Computed values

crystal	space group	case	theory	result	experiment
H3C–Si–O–Si(O)–CH3 dimers	-	-	VASP (PBE, initial state)	Si 2p shift of the left atom 0.43 eV; Si 2p shift of the right atom 0.53 eV	-
LiAu2	Immm	-	PBEsol	phonon-limited resistivity at 300 K 4.4 μΩ cm	-
Na3Nb(O2)4	I-42m	-	r2SCAN	formation energy -1.46 eV/atom	-
CaBeF4	I41/amd	-	a learned potential, on slabs that it relaxed and DFT didn't	mean surface energy of the equilibrium shape, from slabs that a learned potential relaxed and DFT didn't 0.63 J/m²; share of the equilibrium shape on its main form of face, from slabs that a learned potential relaxed and DFT didn't 55 %; flatness of the equilibrium shape, from slabs that a learned potential relaxed and DFT didn't 1; elongation of the equilibrium shape, from slabs that a learned potential relaxed and DFT didn't 1.61; sphericity of the equilibrium shape, from slabs that a learned potential relaxed and DFT didn't 0.88	-
Sc2YN3	I4/mmm	-	PBEsol	density 4.961 g/cm³; mean distance to the nearest neighbour 2.215 Å; lattice constant a 3.274 Å; lattice constant c 13.79 Å; mean distance from the Y site to its 6 nearest neighbours 2.335 Å	-
rock salt silver bromide	-	-	optB88-vdW	volume 25.0 Å³/atom	volume 24.04 Å³/atom (diffraction)
MoSeI	F-43m	-	r2SCAN	density 6.70 g/cm³; energy above competing phases 18 meV/atom; cohesive energy 3.73 eV/atom	-
PbCdNi4Sc2	P4/mmm	-	r2SCAN	formation energy -0.28 eV/atom	-
AgIr	P-6m2	on the lattice of IrCu	PBEsol	resistivity times mean free path, ρλ (in the basal plane) 6.244 10⁻¹⁶ Ω m²; resistivity times mean free path, ρλ (along c) 5.445 10⁻¹⁶ Ω m²	-
three-coordinate F next to Sn in the HfO2 layer of a HfO2 (5 nm)/SiO2 (3.4 nm) gate stack	-	-	HSE06 defect levels and relaxation energies in a Poisson and trap-rate device model	memory window 3.92 V; log10 of the retention time in s 6.83; log10 of the erase time in s -1.08	-
Zr5TiTe2	C2	-	r²SCAN, from the Fermi surface	mean plasma frequency 1.40 eV	-
Nb	Im-3m	+1.5% biaxial strain in the (001) plane	LAK	resistivity times mean free path, ρλ (in the basal plane) 4.424 10⁻¹⁶ Ω m²; resistivity times mean free path, ρλ (along c) 4.252 10⁻¹⁶ Ω m²; mean in-plane stress, positive in tension 2.983 GPa	-